The element rhenium has an ionization energy of 7.83 eV. The ionization energy of polonium is 8.42 eV. What is the ionization energy of yttrium? It is 6.22 eV. What is the ionization energy of tantalum? It is 7.55 eV. The ionization energy of the osmium atom is 8.44 eV. Rhodium's ionization energy is 7.46 eV. What is the ionization energy of titanium? It is 6.83 eV. The element ytterbium has an ionization energy of 6.25 eV. What is the ionization energy of selenium? It is 9.75 eV. What is the ionization energy of sulfur? It is 10.36 eV.